DFT results

Compound; Symmetry; Functional; Result; experimental value
Sc2Ge; P4/nmm; DFT (r2SCAN); net moment 0.03 μB/atom; -
tetragonal spinel LiZnNbO4; -; revPBE+D3; volume 11.0 Å³/atom; volume 11.09 Å³/atom (diffraction)
La2FePd3As4; P-4m2; DFT (r2SCAN); "electrons per atom (filled shells, La 5d) 2.1; band centre from the Fermi level (filled shells, La 5d) -2.95 eV; electrons per atom (filled shells, La 4f) 0.2; band centre from the Fermi level (filled shells, La 4f) -2.04 eV; electrons per atom (filled shells, Fe 3d) 6.7; band centre from the Fermi level (filled shells, Fe 3d) -2.83 eV"; -
Ti2VC3; P6_3/mmc; DFT (r2SCAN); "density 5.21 g/cm³; cohesive energy 6.95 eV/atom; states at Fermi level 0.357 per eV per atom"; -